First-principles data

CuAg2PS4 (space group I-4) was studied in DFT-r2SCAN, where its formation energy per atom equals -0.29 eV per atom.
Within DFT-r2SCAN, FeMnLa3S7 (space group P6_3) is found to have a formation energy per atom of -1.89 eV per atom.
Within DFT-HSE06, CuPd2Al4 (space group Cmmm) (remark: doubtful: it includes the strain energy of another functional's geometry) is found to have a formation energy per atom of -0.68 eV per atom.
Zn11AuSc (space group C2/m) was studied in DFT-r2SCAN, where its formation energy per atom equals -0.19 eV per atom.
Within r2SCAN+rVV10, Er2ScIn3Te6 (space group C2/m) is found to have a formation energy per atom of -1.07 eV per atom.
In the lab, GaP (F-43m) shows a formation enthalpy of -103.2 kJ/mol (298 K, tin solution calorimetry). Within DFT-PBEsol, GaP (space group P-6m2) is found to have a formation energy per atom of 0.07 eV per atom.
Within DFT (LDA), Hg3BeTe3S (space group R3m) (remark: doubtful: it includes the strain energy of another functional's geometry) is found to have a formation energy per atom of -0.20 eV per atom.
Within DFT-PBEsol, PtSeO4 (space group I-4) is found to have a formation energy per atom of -0.40 eV per atom.
Within DFT-r2SCAN, Ta7Nb9 (space group Pm-3m) is found to have a formation energy per atom of 0.01 eV per atom.
Within DFT-PBEsol, CuInI4 (space group I-4) is found to have a formation energy per atom of -0.58 eV per atom.
Within r2SCAN+U, Y4Ni3ZrO14 (space group R-3m) is found to have a formation energy per atom of -2.58 eV per atom.
Ba6PdS5 (space group C2/m) was studied in r2SCAN+rVV10, where its formation energy per atom equals -2.09 eV per atom.
CuMnBr5 (space group C2/c) was studied in r2SCAN+U+rVV10, where its formation energy per atom equals -0.64 eV per atom.
As measured, Fe2ZnO4 (Fd-3m) has a formation enthalpy of -1179.1 kJ/mol (cubic, 298 K). Within DFT-HSE06, franklinite (Fe2ZnO4) is found to have a formation energy per atom of -1.70 eV per atom.
Within DFT-PBEsol, VHf3CN2 (space group I4mm) is found to have a formation energy per atom of -1.17 eV per atom.
PbAl2HgCl4 (space group C2/m) was studied in DFT-PBEsol, where its formation energy per atom equals -0.78 eV per atom.
Within DFT-r2SCAN, Sn5In2V3 (space group Amm2) (NSP calculation) is found to have a formation energy per atom of -0.01 eV per atom.
Ni4CaSb2 (space group I4/mcm) was studied in DFT-PBEsol, where its formation energy per atom equals -0.41 eV per atom.
Within MACE-MPA-0 (machine-learned potential), Zn2STe (space group I-42d) is found to have a formation energy per atom of -0.62 eV per atom.
LaLi3As2 (space group P-3m1) was studied in DFT-PBEsol, where its formation energy per atom equals -1.03 eV per atom.
Within r2SCAN+rVV10, HgRb2SiTe4 (space group I-42m) is found to have a formation energy per atom of -0.66 eV per atom.
RhCoS4 (space group P2_1/c) was studied in DFT-r2SCAN, where its formation energy per atom equals -0.51 eV per atom.
NiGeO3 (space group R32) (R32 order with 88% unlike pairs) was studied in DFT-PBEsol (remark: not the ground state), where its formation energy per atom equals -1.25 eV per atom.
Within DFT-r2SCAN, CaPtOF2 (space group Ama2) is found to have a formation energy per atom of -2.44 eV per atom.